First-principles data

* UPtSn in P-62m: r2SCAN meta-GGA net magnetization 0.0 μB per atom
* ZrAu5Ag2 in I4/mmm: DFT (PBEsol) E_f -0.3 eV atom⁻¹
* Sr4Bi6O19 in I23: r2SCAN meta-GGA elastic tensor component C11 134 GPa, elastic tensor component C12 14.0 GPa, elastic tensor component C44 19.0 GPa
* FeSeS in Pmn21, at 300 K: r2SCAN meta-GGA cutoff frequency for 50% of the phonon heat transport 118 1/cm, cutoff frequency for 90% of the phonon heat transport 237 1/cm
* FePt4 in C2: r2SCAN meta-GGA mean atoms-in-molecules (AIM) basin volume for Fe 9.8 Å³, mean atoms-in-molecules (AIM) basin volume for Pt 16.2 Å³
* Pd8InAl2 in C2/m: r2SCAN meta-GGA Pd 4d electron count per atom (filled states) 9.4, occupied Pd 4d band center relative to the Fermi level -2.94 eV, In 5s electron count per atom (filled states) 1.1, occupied In 5s band center relative to the Fermi level -6.32 eV, In 5p electron count per atom (filled states) 2.0, occupied In 5p band center relative to the Fermi level -3.55 eV
* K3GdAs2S8 in C2/c: r²SCAN+rVV10 average phonon frequency of the K atoms 100 1/cm, average phonon frequency of the Gd atoms 100 1/cm, average phonon frequency of the As atoms 227 1/cm, average phonon frequency of the S atoms 223 1/cm
* CsIO3 in R3m, -2.4% biaxial strain in the (0001) plane: BLYP atomic volume 23 Å³/atom; vs experiment: unstrained CsIO3 (R3m): volume = 20.37 Å³/atom (296 K, diffraction)
* rutile SnO2 in P42/mnm, point defect Ta_Sn: HSE06 hybrid DFT (remark: further charges may be stable) (+/0) level's depth below the conduction band minimum 0.03 eV
* Ca8Ag2Sn in C2/m: r2SCAN meta-GGA absorptive part of the interband relative permittivity at 0.5 eV 62, absorptive part of the interband relative permittivity at 0.75 eV 48, absorptive part of the interband relative permittivity at 1 eV 37, absorptive part of the interband relative permittivity at 1.25 eV 23, absorptive part of the interband relative permittivity at 1.5 eV 18, absorptive part of the interband relative permittivity at 2 eV 9.4
* Sr3GeS4 in Pmn21: r²SCAN+rVV10 me* along b 0.26 m_e, electron m* (∥ c) 0.27 m_e
* MnAgZn4 in P4/mmm: r2SCAN meta-GGA mean atoms-in-molecules (AIM) basin volume for Mn 13.2 Å³, mean atoms-in-molecules (AIM) basin volume for Ag 17.3 Å³, mean atoms-in-molecules (AIM) basin volume for Zn 14.3 Å³
* C10H6Cu2N4 in C2/c: r²SCAN+rVV10 me* (DOS) 4.9 m_e, 300 K effective density of conduction-band states NC 2.7e+20 cm⁻³, energy separation to the next conduction band 0.14 eV, hole effective mass 4.0 m_e, valence band DOS mass 11 m_e, effective density of states in the valence band at 300 K 9.3e+20 cm⁻³
* ordered Mg0.5Cd0.5S in P-4m2, at 300 K: r2SCAN meta-GGA lattice contribution to the thermal conductivity parallel to a 13 W m⁻¹ K⁻¹, lattice thermal conductivity along the b axis 13 W m⁻¹ K⁻¹, phonon thermal conductivity parallel to c 9.7 W m⁻¹ K⁻¹
* Lu2O2S in P-3m1: r²SCAN shifted to the HSE06 gap long-wavelength index of refraction 2.21, ε_inf 4.87, optical constant n at 589 nm 2.26, long-wavelength refractive-index anisotropy 0.002, Δn(589 nm) 0.004, Vd 32
* CGe12Si3 in P3m1: PET-OMAD-S (machine-learned potential) lowest optical-branch frequency at the BZ center (negative for an imaginary mode) 33.30 1/cm
* Ag3Cu2 in P4/mmm, (110)-oriented surface, 8.0 Å film: HSE06 hybrid DFT (remark: doubtful: it includes the strain energy of another functional's geometry) surface formation energy 1.0 J/m2
* Gd2Si4CN6 in P21/c: r2SCAN meta-GGA atomic volume 12 Å³/atom
* Nb2CrMn in P4/mmm: r2SCAN meta-GGA net magnetization 0.2 μB per atom
* Ge9C in R3m: SevenNet-l3i5 (machine-learned potential) arithmetic mean of the Voigt and Reuss shear moduli 25.53 GPa, Young's modulus E in the Hill approximation 67.88 GPa, C11 93.09 GPa, C12 47.21 GPa, C13 49.72 GPa, C33 122.2 GPa
* ordered MgSn0.5Si0.5As2 in I-4, point defect Vac_Sn, in the growth that favours it most: r²SCAN+rVV10 with HSE06 band edges (remark: further charges may be stable) defect formation energy ΔHD,q (q = +2, EF = EV) 1.55 eV, defect formation energy ΔHD,q (q = +1, EF = EV) 2.04 eV, defect formation energy ΔHD,q (q = 0, EF = EV) 2.67 eV, defect formation energy ΔHD,q (q = -1, EF = EV) 4.29 eV, defect formation energy ΔHD,q (q = -2, EF = EV) 5.65 eV, defect formation energy ΔHD,q (q = -3, EF = EV) 7.02 eV
* ordered In0.5Ga0.5S0.5Te0.5 in P-3m1, -0.5% biaxial strain in the (0001) plane: r²SCAN+D3(BJ) lowest optical-branch frequency at the BZ center (negative for an imaginary mode) 19.47 1/cm
* In3NAs2 in P3m1, +1% biaxial strain in the (10-10) plane: PET-MAD-S 1.6 (machine-learned potential) energy relative to the unstrained structure 1.939 meV per atom, mean in-plane stress (negative in compression) 1.231 GPa
* MoNi9Si2 in P4/mmm: r2SCAN meta-GGA bandwidth of hyperbolic dispersion 0.00 eV, average interband contribution to Im(ε) in the 800–2500 nm range 53
* Y6Bi3TeSe2 in C2/m: r²SCAN+rVV10 rigidity modulus 39.9 GPa, modulus of elasticity 100 GPa, Poisson's ratio σ 0.26, theoretical density 7.10 g/cm^3, inverse volume compressibility 68.2 GPa, universal anisotropy index A^U 1.5
* AlB5N6 in P3m1, -1.2% biaxial strain in the (10-10) plane: r2SCAN meta-GGA calculated band gap 4.0 eV
* LaCu4Zn2 in I4/mmm: r2SCAN meta-GGA mean Bader effective charge QB of La 1.39 e, mean Bader effective charge QB of Cu -0.37 e, mean Bader effective charge QB of Zn 0.05 e
* CuNiV4O12 in C2, (100)-oriented surface, 4 O termination above 2 V and O: r²SCAN+U surface formation energy 0.5 J/m2
* non-crystalline Sb–Te–Se (59 at.% Sb, 14 at.% Te and 27 at.% Se): r²SCAN+rVV10 (remark: a learned potential made the glass) density (d) 5.827 g/cm^3, modulus of elasticity 26.640 GPa, CN_avg 2.773, bond length averaged over all bonds 2.810 Å, ΔEf -0.035 eV atom⁻¹
* Zn3P2S8 in P-4n2: r2SCAN meta-GGA bulk modulus 41 GPa
* Cu2TaF8 in P-3m1: HSE06 hybrid DFT calculated bandgap Eg for a single spin orientation 3.90 eV
* C10H6Cl4CuF2N2 in P-1: HSE06 hybrid DFT maximum absolute site-projected moment within Cu spheres 0.69 μB